Computed values

CuAu-ordered GaAlN2 (P-4m2) | HSE | calculated minimum direct band gap 4.18 eV | calculated band gap including spin-orbit coupling 4.17 eV | volumetric mass density 4.76 g cm⁻³ | decomposition energy (negative if stable) 19 meV atom⁻¹
Na2SnO6H6 (R-3), Mössbauer signal from 119Sn nuclei | r2SCAN+rVV10 | Sn Mössbauer isomer shift with respect to CaSnO3 or SnO2 0.09 mm/s | quadrupolar splitting for Sn 0.06 mm/s | principal component of the electric field gradient at the tin site -0.75 ×10²¹ V/m² | Sn-site field-gradient asymmetry parameter 0.00
Fm-3m LiI(110) on Pnma MgB4(101), fit 3 | r2SCAN+rVV10 with HSE06 band edges | VBO (film − the substrate) -2.43 eV | CBO (film − the substrate) 1.86 eV
Cd0.636Pb0.364Te (F-43m), random alloy | r2SCAN+rVV10 (remark: The cell didn't keep the structure that is given, since the atoms of one kind of site moved 0.83 Å together, its atoms lie 0.57 Å (rms) from their sites and it was strained by 42%, so its values are those of a distorted form; The semilocal gap was 0.15 eV narrower at other k-points than at the end members' valleys, so the gap is too wide by about that) | volume per atom 29.8 Å³ per atom
Fe3S (I-4) | r²SCAN | compression modulus 139 GPa; vs expt.: bulk modulus 150 GPa (powder, 295 K, Synchrotron X-ray diffraction in a diamond-anvil cell)
Pt4Na3Ge4 (I-43m) | r²SCAN | shear modulus G 29.8 GPa | E-modulus 81.1 GPa | Poisson's ratio 0.36 | volumetric mass density 8.51 g cm⁻³ | B 96.8 GPa | universal elastic anisotropy index 0.03
TaMgF6 (P-1) | r²SCAN | compression modulus 17 GPa
MgSeO3 (Pnma) | r²SCAN | bulk-to-shear modulus ratio 1.52 | longitudinal sound velocity 6.32 km/s | transverse sound velocity 3.74 km/s | vm 4.15 km/s | ΘD 549 K | minimum lattice contribution to the thermal conductivity 1.5 W/(m K)
Ir3TiCa2 (P63/mmc), Ta on the Ti site, sublattice concentration 1/6 | GGA-PBEsol | substitution energy 0.33 eV
epsilon-Bi2O3, Cl on the O site, 8e site (0.13, 0.06, 0.83) | r2SCAN with HSE06 band edges | trap level Et − Ev (+1/0) 2.45 eV | trap depth Ec − Et (+1/0) 0.82 eV
Sn2Ru (I4/mcm), under biaxial strain of +1% in the (110) plane | r²SCAN | lowest q = 0 optical phonon frequency ν_opt (minus sign if imaginary) 75.84 1/cm
CuPd5P (P4/mmm) | r²SCAN | shear modulus G 56 GPa | E-modulus 153 GPa
Ga3Rh2 (P-3m1) | r²SCAN | principal component of the electric field gradient at the rhodium site -1.83 ×10²¹ V/m² | Rh-site field-gradient asymmetry parameter 0.00
half-Heusler BiPtSc, for T = 600 K | r²SCAN | frequency below which phonons contribute 50% of κL 50 1/cm | frequency below which phonons contribute 90% of κL 84 1/cm
Cu3NiY4 (Pmm2) | r²SCAN | worst-axis resistivity scaling figure of merit ρ0 × λ 28.2 ×10⁻¹⁶ Ω m²
Ni17S18 (R-3m) | r²SCAN | μ0M 0.036 T | spin polarization at the Fermi level 18 %
K2NpGeS4 (P2/m) | r2SCAN+rVV10 | volume per atom 25.2 Å³ per atom
Cu3Pt2Lu (R3m) | r²SCAN | plasma energy 4.16 eV | square root of the mean-square Fermi velocity 5.78 ×10⁵ m/s | ρλ 16.8 ×10⁻¹⁶ Ω m² | minimum plasma energy ħω_p 4.02 eV | plasma frequency along the direction where it is highest 4.23 eV | resistivity–mean free path product along the best axis 16.2 ×10⁻¹⁶ Ω m²
Fr2LiCr3F12 (R-3m) | r2SCAN+U | principal component of the electric field gradient at the chromium site -6.92 ×10²¹ V/m² | Cr-site field-gradient asymmetry parameter 0.09 | magnitude of the Cr quadrupole coupling constant 25.1 MHz | highest NQR transition frequency for Cr 12.6 MHz
In4Al2P3As3 (R3), neutral P-on-As antisite (site 2 of 3), 24-atom cell, from the pure elements | GGA-PBEsol | defect formation energy -0.16 eV
Al2MnV (F-43m), [110] axis strained uniaxially by -3% | HSE (remark: doubtful: the k-points may have missed a band edge, or a crossing of bands) | calculated Eg 0.15 eV
CaMg2P2O8 (P-3) | WC | lowest q = 0 optical phonon frequency ν_opt (minus sign if imaginary) 48.87 1/cm
MnGdCsTe3 (Cmcm) | r2SCAN+rVV10 | magnitude of the Gd quadrupole coupling constant 149 MHz | highest NQR transition frequency for Gd 74.5 MHz | principal component of the electric field gradient at the manganese site -2.48 ×10²¹ V/m² | Mn-site field-gradient asymmetry parameter 0.07 | magnitude of the Mn quadrupole coupling constant 19.8 MHz | highest NQR transition frequency for Mn 5.94 MHz
IrCs4S4 (C2/m) | r²SCAN (remark: not the ground state) | volume per atom 36.0 Å³ per atom
InLaTe2 (R3m), [11-20] axis strained uniaxially by +1% | GGA-PBEsol (remark: doubtful) | average high-frequency dielectric constant 12.23 | mean long-wavelength refractive index 3.497
Ba2AgTe4 (P-4m2) | r2SCAN+rVV10 | elastic constant C11 69.0 GPa | elastic constant C12 36.0 GPa | elastic constant C13 31.7 GPa | elastic constant C33 41.5 GPa | elastic constant C44 21.0 GPa | elastic constant C66 30.5 GPa
Ru2TiO6 (Pnnm) | r2SCAN+U | compression modulus 247 GPa
ScCuAs2O7 (C2), hole-type charge carriers | HSE06 + spin-orbit coupling | Seebeck coefficient at 900 K and a carrier concentration of 1e+18 cm⁻³ 810 μV K⁻¹ | Seebeck coefficient at 900 K and a carrier concentration of 1e+19 cm⁻³ 611 μV K⁻¹ | Seebeck coefficient at 900 K and a carrier concentration of 1e+20 cm⁻³ 412 μV K⁻¹ | Seebeck coefficient at 900 K and a carrier concentration of 1e+21 cm⁻³ 210 μV K⁻¹
RhGaCuO4 (P4122) | r2SCAN+U | magnetization M 0.14 μB per atom
Pa-3 MgSe2(100) on Fm-3m SrTe(100) | r2SCAN+rVV10 | interfacial work of separation 0.74 J/m^2 | closest atomic contact across the interface 3.01 Å | interface dipole 1.27 eV
Al3Ag2LiO6 (C2/m) | MACE-MPA-0 (machine-learned potential) (remark: without LO-TO splitting) | highest phonon wavenumber at q = 0 (without LO–TO splitting) 676 1/cm
Bi2Ba4S (I4/mmm) | mBEEF | direction-averaged hole mass mh (harmonic mean) 0.474 m_0